Computed values

formula, space group, system, theory, remark, result, observed
MgAs2, "I4122, tetragonal", -, r²SCAN+SOC, -, Seebeck coefficient α at 600 K without doping -467 μV/K; Seebeck coefficient α at 900 K without doping -384 μV/K, -
C13H16ClN5O3PtS, "P-1, triclinic", -, r²SCAN+rVV10, -, n(Cl 3p) per atom summed over filled states 5.5; barycentre of the filled part of the Cl 3p band referenced to the valence band edge Ev -2.23 eV, -
Eu6Mg7H26, C2/m, -, r2SCAN, has imaginary modes; without LO-TO splitting, highest-frequency Γ mode without LO–TO splitting 1574 cm⁻¹, -
YAuIn(10-10) surface, "P-62m, hexagonal", 6.6 Å slab, r²SCAN+SOC, doubtful, density of states within about 0.2 eV of the Fermi energy 1.037 states/eV per atom, -
rhodochrosite (MnCO3), R-3c, -, r²SCAN+D4, -, incompressibility 112 GPa, bulk modulus = 108 GPa (compression equation of state)
Ni7Zn6Ge2, "Fd-3m, cubic", -, r2SCAN, -, bare intraband plasma frequency ħω_p 3.32 eV; lowest bulk plasmon energy 14.71 eV; LSPR quality factor −ε′/ε″ (λ = 633 nm) 0.54; absorptance averaged over the solar spectrum in the opaque limit 37 %; luminous transmittance of a 10 nm thick film 41 %; ⟨ε2^inter⟩ (800–2500 nm) 46, -
In2GaAl3As6, "P31m, trigonal", "neutral indium-on-aluminum antisite (In_{Al}), 36 atoms per supercell", evGW@r²SCAN, -, calculated widest DOS gap near the Fermi level EF 1.633 eV; calculated ε(lowest unoccupied) − ε(highest occupied) 1.633 eV, -
Gd4Mo4O11, Pbam, -, r2SCAN, -, density 8.02 g/cm^3; formation energy with respect to competing phases -43 meV/atom; cohesive energy Ec 6.57 eV atom⁻¹, -
Nb3Cl8, R-3m, -, HSE06, -, calculated smallest valence-to-conduction band separation at the same k-point 1.34 eV, -
Mg2CrPd9, "P4/mmm, tetragonal", -, r2SCAN, -, stiffness matrix element C11 187 GPa; stiffness matrix element C12 134 GPa; stiffness matrix element C13 133 GPa; stiffness matrix element C33 186 GPa; stiffness matrix element C44 75.1 GPa; stiffness matrix element C66 71.1 GPa, -
TiTaV2O6, "R3, rhombohedral", -, r²SCAN+D3(BJ)-ATM, -, density of states within about 0.4 eV of the Fermi energy 0.346 states/eV per atom; degree of spin polarisation around EF -20.26 %; maximum site-projected spin moment 2.137 Bohr magnetons, -
Bi2Sn5S8, "P-3m1, trigonal", -, r²SCAN+SOC, "The undoped crystal's own electrons and holes change the coefficient by 10 μV/K or more up to 10²⁰ per cm³ at 300 K, up to 10²⁰ at 600 K and up to 10²⁰ at 900 K, and the second set's often at heavier doping and lower temperature too. Those values hang on the overlap, and on giving electrons and holes the same relaxation time. r2SCAN can close a real gap. HSE06 gives these bands no gap", intrinsic a-axis conductivity per unit relaxation time (σa/τ) at T = 300 K 16 ×10¹⁸ per Ω m s; intrinsic a-axis conductivity per unit relaxation time (σa/τ) at T = 600 K 17 ×10¹⁸ per Ω m s; intrinsic a-axis conductivity per unit relaxation time (σa/τ) at T = 900 K 20 ×10¹⁸ per Ω m s, -
TiW6Fe, "R-3m, rhombohedral", -, r2SCAN, -, shear modulus μ 117 GPa; modulus of elasticity 307 GPa, -
CuZn2AlTe4, "I-42m, tetragonal", silicon on the aluminum site (Si_{Al}), r²SCAN+rVV10 with HSE06 band edges, -, no. of unpaired electrons for defect charge +1 0.00; no. of unpaired electrons for defect charge 0 1; no. of unpaired electrons for defect charge -1 0.00, -
CaPd3, "R-3m, rhombohedral", -, r2SCAN, -, interband part of Im ε(ω) at a photon energy of 0.5 eV 61; interband part of Im ε(ω) at a photon energy of 0.75 eV 43; interband part of Im ε(ω) at a photon energy of 1 eV 49; interband part of Im ε(ω) at a photon energy of 1.25 eV 36; interband part of Im ε(ω) at a photon energy of 1.5 eV 24; interband part of Im ε(ω) at a photon energy of 2 eV 18, -
K3NpSb2Se6, C2/m, -, r²SCAN+rVV10, -, Bader partial charge averaged over K sites 0.79 e; Bader partial charge averaged over Np sites 1.79 e; Bader partial charge averaged over Sb sites 1.07 e; Bader partial charge averaged over Se sites -1.05 e, -